cotunnite-type CaH2: calculated and measured properties

### Volume
| source | value | notes |
|---|---|---|
| measured | 12.25 Å³/atom | 150 K, diffraction |
| measured | 11.98 Å³/atom | diffraction |
| revPBE | 12.28 Å³/atom | calculated |
| hybrid DFT (HSE06) | 11.84 Å³/atom | calculated |
| HSEsol | 11.51 Å³/atom | calculated |
| DFT-PBE | 11.88 Å³/atom | calculated |
| vdW-DF-cx | 11.56 Å³/atom | calculated |
| PET-MAD-S 1.6 (machine-learned potential) | 11.79 Å³/atom | calculated |
| DFT-PBEsol | 11.42 Å³/atom | calculated |
| PET-OMAD-S (machine-learned potential) | 11.39 Å³/atom | calculated |
| vdW-DF3-opt2 | 11.52 Å³/atom | calculated |
| LAK | 11.95 Å³/atom | calculated |
| SCAN+rVV10 | 11.7 Å³/atom | calculated |
| RPBE | 12.42 Å³/atom | calculated |
| BLYP | 12.21 Å³/atom | calculated |
| DFT (r2SCAN) | 11.84 Å³/atom | calculated |

### Entropy at 300 K
| source | value | notes |
|---|---|---|
| measured | 41.4 J/(mol K) | standard entropy, 298.15 K |
| measured | 42 J/(mol K) | standard entropy, orthorhombic, 298 K |
| measured | 41.8 J/(mol K) | standard entropy, 298 K |
| DFT-PBEsol | 35.13 J/(K mol CaH2) | calculated |
| PET-OMAD-S (machine-learned potential) | 36.12 J/(K mol CaH2) | calculated |
| DFT (r2SCAN) | 35.1 J/(K mol CaH2) | calculated |

### Density
| source | value | notes |
|---|---|---|
| measured | 1.9 g/cm³ | 298 K |
| measured | 1.902 g/cm³ | orthorhombic |
| DFT (r2SCAN) | 1.98 g/cm³ | calculated |
| r2SCANh | 1.98 g/cm³ | calculated |
| DFT-PBEsol | 2.04 g/cm³ | calculated |
| optB86b-vdW | 2.01 g/cm³ | calculated |
| r2SCAN+rVV10 | 2 g/cm³ | calculated |
| DFT-PBE | 1.961 g/cm³ | calculated |
| hybrid DFT (HSE06) | 1.961 g/cm³ | calculated |

### Cohesive energy
| source | value | notes |
|---|---|---|
| measured | 2.75 eV per atom | - |
| DFT-PBE | 2.71 eV/atom | calculated |
| the RPA on formation and cohesion (on r2SCAN's orbitals) | 2.71 eV/atom | calculated |
| diffusion Monte Carlo on cohesion (with LDA's fixed nodes) | 2.84 eV/atom | calculated |
| diffusion Monte Carlo, on the r2SCAN structure | 2.8 eV/atom | calculated |
| AFQMC, on the r2SCAN structure | 2.81 eV/atom | calculated |
| DFT (r2SCAN) | 2.92 eV/atom | calculated |
| RPA, on the r2SCAN structure | 2.71 eV/atom | calculated |
| r2SCAN+rVV10 | 2.99 eV/atom | calculated |

### Heat capacity at 300 K
| source | value | notes |
|---|---|---|
| measured | 41 J/(mol K) | heat capacity, single crystal, 298 K |
| measured | 41 J/(mol K) | heat capacity, 298 K |
| DFT-PBEsol | 38.7 J/(K mol CaH2) | calculated |
| DFT (r2SCAN) | 38.37 J/(K mol CaH2) | calculated |
| PET-OMAD-S (machine-learned potential) | 39 J/(K mol CaH2) | calculated |

### Formation energy
| source | value | notes |
|---|---|---|
| measured | -189 kJ/mol, or -0.653 eV/atom | formation enthalpy, 298.15 K |
| measured | -181.5 kJ/mol, or -0.627 eV/atom | formation enthalpy, orthorhombic |
| measured | -186.2 kJ/mol, or -0.6433 eV/atom | formation enthalpy, 298 K |
| rev-vdW-DF2 | -0.653 eV/atom | calculated |
| DFT (r2SCAN) | -0.673 eV/atom | calculated |
| DFT-PBE | -0.564 eV/atom | calculated |
| PET-OMAD-S (machine-learned potential) | -0.624 eV/atom | calculated |
| DFT (LDA) | -0.749 eV/atom | calculated |
| SCAN | -0.678 eV/atom | calculated |
| the RPA on formation and cohesion (on r2SCAN's orbitals) | -0.64 eV/atom | calculated |
| PW91 | -0.693 eV/atom | calculated |
| hybrid DFT (HSE06) | -0.611 eV/atom | calculated |
| DFT-PBEsol | -0.623 eV/atom | calculated |
| BEEF-vdW | -0.576 eV/atom | calculated |
| PBEsol+D3 | -0.768 eV/atom | calculated |
| revPBE+D3 | -0.646 eV/atom | calculated |
| PBE0 | -0.627 eV/atom | calculated |